{"compound": "1L-PdSe2 supported on VTe2", "method": "r²SCAN+rVV10 with HSE06 band edges", "remark": "this method failed a lab check: a barrier's change between two contacts, against spectra", "n-SBH [eV]": 1.14, "p-SBH [eV]": 1.11}
{"compound": "Ho2CdGe2", "space_group": "P4/mbm", "method": "r2SCAN meta-GGA", "Drude plasma frequency [eV]": 3.0, "square root of the mean-square Fermi velocity [×10⁶ m/s]": 0.53, "logarithmic moment ωln of the Eliashberg function [meV]": 12, "Allen–Dynes root-mean-square phonon frequency ω2 [meV]": 15, "Eliashberg function moment 2∫ω α²F(ω) dω [meV²]": 65, "energy below which phonons contribute 50% of the EPC constant λ [meV]": 13}
{"compound": "Pb2SnSTe2", "space_group": "I4/mmm", "system": "pressure: 1.5 GPa", "method": "GGA-PBEsol", "mean atomic volume [A^3/atom]": 29.6}
{"compound": "Mg2InSbN4", "space_group": "Pmn21", "system": "O-on-N substitution, site 2a: 0 0.68 0.63", "method": "r²SCAN with HSE06 band edges", "E(1+/0) - E_VBM [eV]": 2.21, "E_CBM - E(1+/0) [eV]": 0.03}
{"compound": "witherite (BaCO3)", "method": "r2SCAN meta-GGA", "average second-order on-site IFC of Ba atoms [N/m]": 103, "average second-order on-site IFC of C atoms [N/m]": 875, "average second-order on-site IFC of O atoms [N/m]": 366}
{"compound": "FrZn3F9", "space_group": "P6/mmm", "method": "HSE06 hybrid DFT", "computed band gap Eg [eV]": 0.00}
{"compound": "SrZnAs2O7", "space_group": "P21/c", "system": "n-type carriers", "method": "r²SCAN+SOC", "Seebeck coefficient (1e+18 cm⁻³ doping, 900 K) [μV/K]": -533, "Seebeck coefficient (1e+19 cm⁻³ doping, 900 K) [μV/K]": -336, "Seebeck coefficient (1e+20 cm⁻³ doping, 900 K) [μV/K]": -155}
{"compound": "HfTaTi2N4", "space_group": "Pmm2", "system": "on the lattice of HfZrTi2N4", "method": "r2SCAN meta-GGA", "electron-phonon coupling parameter": 0.622, "conduction-electron mean free path at 300 K [nm]": 3.894}
{"compound": "NbWReS6", "space_group": "P1", "method": "HSE06+D3", "ΔHf [eV/atom]": -1.00}
{"compound": "Rb2TlInF6", "space_group": "Fm-3m", "method": "r2SCAN meta-GGA", "⟨q_Bader⟩(Rb) [e]": 0.92, "⟨q_Bader⟩(Tl) [e]": 0.89, "⟨q_Bader⟩(In) [e]": 2.16, "⟨q_Bader⟩(F) [e]": -0.82}
{"compound": "Mg2Sc3VS8", "space_group": "R-3m", "method": "r²SCAN+SOC", "m_orb(V) for M ∥ [110] [μ_B]": -0.033}
{"compound": "Fe2O(BO3) warwickite", "space_group": "P21/c", "method": "r²SCAN+U", "mean atomic volume [A^3/atom]": 10.0, "expt.": "volume = 9.83 Å³/atom (diffraction)"}